Computed values

monoclinic ZnBa2AsN (space group #11), n-type carriers
functional: HSE06 with spin–orbit coupling
maximum power factor per unit relaxation time (PF/τ) at room temperature: 15 ×10¹⁰ W/(m K² s)
maximum power factor per unit relaxation time (PF/τ) at 600 K: 35 ×10¹⁰ W/(m K² s)
maximum power factor per unit relaxation time (PF/τ) at 900 K: 51 ×10¹⁰ W/(m K² s)

monoclinic RuFeSr2O6 (space group #12)
functional: r2SCAN+U shifted to the HSE06 gap
refractive index n (λ → ∞): 2.47
clamped-ion dielectric permittivity ε(∞): 6.12
index of refraction at 589 nm: 2.73
long-wavelength refractive-index anisotropy: 0.039
birefringence Δn at 589 nm: 0.110
photon energy hν at the 1 per micron onset of direct absorption: 2.49 eV

triclinic C7H10NO5P (space group #2), at 2 GPa
functional: r2SCAN+D3(BJ)
unit-cell parameter a: 4.647 angstrom
c-axis length: 9.402 angstrom
crystal density: 1.872 g/cm^3
nearest-neighbor distance averaged over all atoms: 1.161 angstrom
minimum first-shell distance around N: 1.036 angstrom
maximum distance from N to its first-shell neighbors: 1.045 angstrom
measured: C7H10NO5P (P-1): a = 4.876, b = 9.46, c = 10.08 Å (single crystal, 100 K, single-crystal X-ray diffraction, on the paper's own axes)

K3BeH5 (space group I4/mcm)
functional: DFT (r2SCAN)
average electron effective mass: 0.97 mₑ

beta-Mo2SmRbO8, electron self-trapping
functional: DFT (r2SCAN)
EST: 0.74 eV
Ec − Et: 1.78 eV
lattice deformation energy: 1.04 eV
activation energy for hopping: 0.23 eV

cubic BeMn4 (space group #221)
functional: DFT (r2SCAN)
net spin moment: 1.07 Bohr magnetons per atom

hexagonal Nb2MgB6 (space group #191)
functional: DFT (r2SCAN)
C33: 458.2 GPa
C44: 230.4 GPa
Poisson's ratio νH in the Hill approximation: 0.141
isotropic aggregate VP: 10.13 km/s
polycrystalline transverse sound velocity: 6.547 km/s
Debye temperature ΘD from the average sound velocity: 1022 K

YRuRhGe2 (space group I-4m2)
functional: DFT (r2SCAN)
B0: 148 GPa

orthorhombic PtIrNiHf (space group #47)
functional: DFT (r2SCAN)
number of 5d electrons per platinum atom in filled states: 8.9
occupied Pt 5d band center relative to the Fermi level: -4.05 eV

monoclinic TiFrTe2 (space group #15)
functional: r2SCAN+rVV10
saturation magnetisation μ_0M_s: 0.069 T

triclinic Os2AgF12 (space group #2)
functional: hybrid DFT (HSE06)
calculated band-gap energy: 0.56 eV

monoclinic SnMg2GeN4 (space group #7)
functional: hybrid DFT (HSE06)
calculated band-gap energy: 3.13 eV

Ag2HgZnF6 (space group P21/c)
functional: DFT (r2SCAN)
energy above hull (E_hull): 20 meV/atom
cohesive energy Ec: 3.01 eV per atom
crystal density: 7.10 g/cm^3
E_form (SOC): -1.702 eV per atom

monoclinic PdNi3Te8 (space group #12)
functional: DFT-PBEsol
mean bond length between the Ni site and its 6 nearest neighbours: 2.576 angstrom

orthorhombic V2TiO6 (space group #43)
functional: r2SCAN+U
B0: 174 GPa

tetragonal FeIn2Se4 (iron indium selenide) (space group #82)
functional: r2SCAN+rVV10
net spin moment: 0.00 Bohr magnetons per atom

CsCdBr3 (space group P63/mmc), In on Cd's site
functional: hybrid DFT (HSE06)
(+/−) level relative to the valence band maximum: 2.73 eV
(+/−) level's depth below the conduction band minimum: 1.39 eV

tetragonal Pt2ZrCa (space group #123)
functional: DFT (r2SCAN)
remark: doubtful
DOS within ~0.2 eV of EF: 0.539 states/eV per atom
Fermi velocity averaged over the Fermi surface: 5.439 10⁵ m/s

monoclinic Co2Fe5 (space group #12)
functional: DFT (r2SCAN)
number of 3d electrons per iron atom in filled states: 6.8
occupied Fe 3d band center relative to the Fermi level: -2.54 eV
number of 3d electrons per cobalt atom in filled states: 7.7
occupied Co 3d band center relative to the Fermi level: -3.02 eV

keatite (SiO2) (space group P43212)
functional: DFT-PBEsol
unit-cell parameter a: 7.534 angstrom
c-axis length: 9.017 angstrom
measured: a = 7.456, c = 8.604 Å (keatite, tetragonal)

hexagonal Al3CuTb3Ge2 (space group #189)
functional: DFT (r2SCAN)
volume: 19.7 Å^3/atom

monoclinic AuYBaTe3 (space group #12)
functional: r2SCAN+rVV10
electric field gradient Vzz at Ba: -4.95 ×10²¹ V/m²
ηQ(Ba): 0.72
abs(CQ) for Ba: 28.3 MHz
frequency of the uppermost Ba NQR line: 15.3 MHz
electric field gradient Vzz at Y: 2.49 ×10²¹ V/m²
ηQ(Y): 0.32

monoclinic Ga2NiY8 (space group #12)
functional: DFT (r2SCAN)
volume: 26.6 Å^3/atom

tetragonal CrAc3N5 (space group #140)
functional: r2SCAN shifted to the HSE06 gap
refractive index n (λ → ∞): 2.85
clamped-ion dielectric permittivity ε(∞): 8.11
index of refraction at 589 nm: 3.20
long-wavelength refractive-index anisotropy: 0.084
birefringence Δn at 589 nm: 0.216
photon energy hν at the 1 per micron onset of direct absorption: 1.92 eV

LiAgCaPbBr6 (space group R3)
functional: DFT-PBEsol
volume: 28.7 Å^3/atom

rhombohedral Be4Ni3Co (space group #146)
functional: DFT (r2SCAN)
B0: 173 GPa

orthorhombic AuCu4Mn (space group #65)
functional: DFT (r2SCAN)
electric field gradient Vzz at Mn: 1.85 ×10²¹ V/m²
ηQ(Mn): 0.18
abs(CQ) for Mn: 14.7 MHz
frequency of the uppermost Mn NQR line: 4.40 MHz

ScPdGa (space group P-6m2)
functional: hybrid DFT (HSE06)
Debye temperature ΘD from the average sound velocity: 320.1 K

HfZrO4 (HZO) (space group #7), La(Zr)–Y(Hf) complex, an ordered alloy
functional: hybrid DFT (HSE06)
metastable (0/−) level relative to the valence band maximum: 1.32 eV
metastable (0/−) level's depth below the conduction band minimum: 4.26 eV
metastable (−/2−) level relative to the valence band maximum: 0.83 eV
metastable (−/2−) level's depth below the conduction band minimum: 4.75 eV

Ba2SrMn2O8 (space group R-3m), -0.75% biaxial strain in the (0001) plane
functional: MACE-MPA-0 (machine-learned potential)
lowest ω_opt(Γ) (< 0 if imaginary): -84.94 cm-1

Cs2CeI2Br4 (space group I4/mmm)
functional: r2SCAN+rVV10
shortest Ce–Br distance: 2.77 angstrom
shortest Ce–I distance: 3.01 angstrom
shortest Cs–Br distance: 4.00 angstrom

monoclinic WNa3RbO5 (space group #12)
functional: r2SCAN shifted to the HSE06 gap
refractive index n (λ → ∞): 1.75
clamped-ion dielectric permittivity ε(∞): 3.08
index of refraction at 589 nm: 1.79
long-wavelength refractive-index anisotropy: 0.101
birefringence Δn at 589 nm: 0.118
Abbe number (νd): 32